Computed values

Within HSE06, CaZn2Sb2 (space group P-3m1) is found to have a calculated band gap of 0.51 eV. In experiments on it, the band gap is 0.26 eV (polycrystal, thermal gap from the Seebeck maximum).
Within PBEsol, SnGeSSe (space group R3m) (-1.5% biaxial strain in the (0001) plane) (remark: doubtful: the gap is so narrow that the bands may be crossed or inverted) is found to have a calculated band gap of 0.09 eV.
SrLaTaO5 (space group C2) was studied in r2SCAN+rVV10, where its calculated band gap equals 4.23 eV.
Within HSE06, hexagonal Y(OH)3 (space group P63/m) is found to have a calculated band gap of 5.56 eV.
CaTh2CN2 (space group P-3m1) was studied in HSE06, where its calculated band gap equals 0.68 eV.
Cu2AlGaS4 (space group I-4) was studied in PBEsol, where its calculated band gap equals 0.98 eV.
antifluorite Na2S was studied in PBE0, where its calculated band gap equals 4.21 eV.
Within DD-r2SCANH with spin-orbit coupling, YbCl2 (space group Fm-3m) is found to have a calculated band gap of 3.80 eV.
Within PBE, In2BPAs2 (space group I-4m2) is found to have a calculated band gap of 0.00 eV.
Within HSE06, ZnGeTe5 (space group I-4) is found to have a calculated band gap of 1.14 eV.
dolomite-type MgB2SnO6 was studied in PBEsol, where its calculated band gap equals 3.84 eV.
Within PBE, CePd6Bi (space group Fm-3m) is found to have a calculated band gap of 0.00 eV.
Within r2SCANh, cubic Ag2O (space group Pn-3m) is found to have a calculated band gap of 0.97 eV. Experimentally, Ag2O (Pn-3m) has a band gap of 1.2 eV.
Within r2SCAN, MgSiO3 (space group Cc) is found to have a calculated band gap of 5.17 eV. Measurements on MgSiO3 (enstatite, Pbca) find a band gap of 8.8 eV (300 K, normal-incidence specular reflectance).
Within HSE06, BaMg3SiN4 (space group I41/a) is found to have a calculated band gap of 3.58 eV. Experimentally, BaMg3SiN4 (P-1) has a band gap of 4.0 eV (approximate).
KMn4SbSe3 (space group I4mm) was studied in HSE06, where its calculated band gap equals 0.00 eV.
Ru2GeSi (space group P21) (at 4.5 GPa) was studied in PBE0@PBE (remark: doubtful: the step to a band edge, which was taken from another method's bands, may not hold here), where its calculated band gap equals 0.81 eV. In experiments on RuSi0.5Ge0.5 (alloy, P213) at ambient pressure, the band gap is 0.2 eV (electrical transport).
Within PBEsol, Na2LiRh3O6 (space group C2/m) is found to have a calculated band gap of 1.21 eV.
Pt2CuZn (space group Fm-3m) was studied in r2SCAN, where its calculated band gap equals 0.00 eV.
anatase TiO2 (space group I41/amd) was studied in PBEsol, where its calculated band gap equals 2.08 eV. Experimentally, it has a band gap of 3.23 eV (anatase).
K22Si10O21 (space group P1) was studied in HSE06, where its calculated band gap equals 2.23 eV.
Within HSEsol, Li3Nb3Se2S4 (space group P-62m) is found to have a calculated band gap of 0.85 eV.
TlMgPS4 (space group C2/m) was studied in HSE06, where its calculated band gap equals 2.48 eV.
Within GW (G0W0 from LDA), LiF (-2% biaxial strain in the (111) plane) is found to have a calculated band gap of 14.35 eV. Experimentally, unstrained LiF (Fm-3m) has a band gap of 14.0 eV (approximate value).